DFT results

Formula  Symmetry  Functional  Result  experimental value
Ga2Te2Se  Imm2  hybrid DFT (HSE06)  calculated least direct gap 1.98 eV; calculated band gap with spin-orbit coupling 1.72 eV; calculated least direct gap with spin-orbit coupling 1.81 eV  Ga2Te2Se (defect zincblende with ordered vacancy planes, F-43m): band gap 1.22 eV (optical transmission and reflectance)
Al3NiSc2  P6_3/mmc  DFT (r2SCAN)  interband ε2 (3 eV) 14; interband ε2 (5 eV) 11  -